Computed values

| Crystal | Symmetry | experiment | Theory | Formation energy from the elements [eV/atom] |
|---|---|---|---|---|
| K3As7 | P21/m, No. 11 | - | r2SCAN+rVV10 | -0.40 |
| montroydite (HgO) | Pnma, No. 62 | formation enthalpy -90.83 kJ/mol, or -0.4707 eV/atom (yellow, orthorhombic, 298 K) | r2SCAN+rVV10 | -0.45 |
| TiLi2Al | Fm-3m | - | optB88-vdW | 0.04 |
| Ba2N3 | P-1, No. 2 | - | LDA | -0.82 |
| Hf2TiZrN4 | I-4m2, No. 119 | - | PBE | -1.78 |
| CrWF6 | R-3, No. 148 | - | r2SCAN+rVV10 | -2.69 |
| Ba2BiTaO6 | I4/m | - | r²SCAN | -2.77 |
| Hf3Rh4HgCd | I4mm, No. 107 | - | r2SCAN+rVV10 | -0.72 |
| Sb | Cmce, No. 64 | Sb (amorphous, IV explosive): formation enthalpy 2.54 kcal/mol (298 K) | r2SCAN+rVV10 | 0.04 |
| ScPb3Se4 | Pm-3m | - | PET-OMAD-S (machine-learned potential) | -0.70 |
| RbRu2P2 | I4/mmm | - | r²SCAN | -0.73 |
| GeS2 | P42/nmc, No. 137 | GeS2 (P21/c): formation enthalpy -125 kJ/mol (at 298 K, by fluorine bomb calorimetry) | PBE | -0.29 |
| WGe2 | I4/mmm, No. 139 | - | PET-MAD-S 1.6 (machine-learned potential) | 0.13 |
| rhombohedral Al4C3 | - | formation enthalpy -51.55 kcal/mol (298 K) | PET-OMat-S+D3(BJ) (machine-learned potential) | -0.14 |
| LiClO4·H2O | C2/c, No. 15 | LiClO4(H2O) (phase not stated): formation enthalpy -697.1 kJ/mol (298 K) | r²SCAN | -0.80 |
| Ca3Ga4MoO12 | Ia-3 | - | LDA | -2.62 |